Simulation summary

At the DFT-r2SCAN level, ordered Sn0.4Si0.6 [R3m, no. 160] shows a lattice constant a of 4.174 Å, a unit-cell edge length c of 51.14 Å, a mass density of 4.154 g/cc, an average nearest-neighbor distance of 2.476 Å and a mean nearest-neighbour (NN) distance of silicon for a coordination number of 4 of 2.522 Å.
At the rVV10 level, C6H2Cl2O4 [P21/c, no. 14] shows a lattice constant a of 7.520 Å, a cell parameter along the b axis of 5.514 Å, a unit-cell edge length c of 9.833 Å, a mass density of 2.048 g/cc, an average nearest-neighbor distance of 1.273 Å and a conventional unit cell angle β of 123.8 °. As measured, C6H2Cl2O4 (P21/c) has a = 7.534 Å (single crystal, 100 K, single-crystal X-ray diffraction, on the paper's own axes).
At the r²SCAN+rVV10 level, Ta2FeS6 [C2/m, no. 12] shows a lattice constant a of 12.09 Å, a cell parameter along the b axis of 3.288 Å and a unit-cell edge length c of 9.896 Å.
At the DFT-r2SCAN level, ZrTl2F6 [P-3m1, no. 164] (at 5 GPa) shows a lattice constant a of 5.918 Å, a unit-cell edge length c of 4.577 Å, a mass density of 7.344 g/cc, an average nearest-neighbor distance of 2.163 Å, a d_min(F–first shell) of 2.006 Å and a longest F–X distance (X = first-shell neighbor) of 2.006 Å.
According to DFT-r2SCAN, Zr2TiMoC4 [R3m] has a lattice constant a of 3.202 Å and a unit-cell edge length c of 31.29 Å.
According to DFT-r2SCAN, CrTi2 [Cmcm, no. 63] (-0.5% biaxial strain in the (001) plane) has a lattice constant a of 3.053 Å, a cell parameter along the b axis of 12.76 Å, a unit-cell edge length c of 4.616 Å, a mass density of 5.457 g/cc, an average nearest-neighbor distance of 2.443 Å and a d_min(Cr–first shell) of 2.438 Å.
According to DFT-r2SCAN, Zn5Zr [Cmmm, no. 65] has a lattice constant a of 4.025 Å, a cell parameter along the b axis of 11.32 Å, a unit-cell edge length c of 4.117 Å, a mass density of 7.404 g/cc and an average nearest-neighbor distance of 2.668 Å.
According to DFT-r2SCAN, Mg2BaSb2 [I4/mmm, no. 139] has a lattice constant a of 4.572 Å, a unit-cell edge length c of 14.82 Å, a mass density of 4.604 g/cc, an average nearest-neighbor distance of 3.057 Å and a mean nearest-neighbour (NN) distance of barium for a coordination number of 8 of 3.781 Å. As measured, Mg2BaSb2 (Al2CaSi2 type, P-3m1) has a density of 4.47 g/cm³ (X-ray density).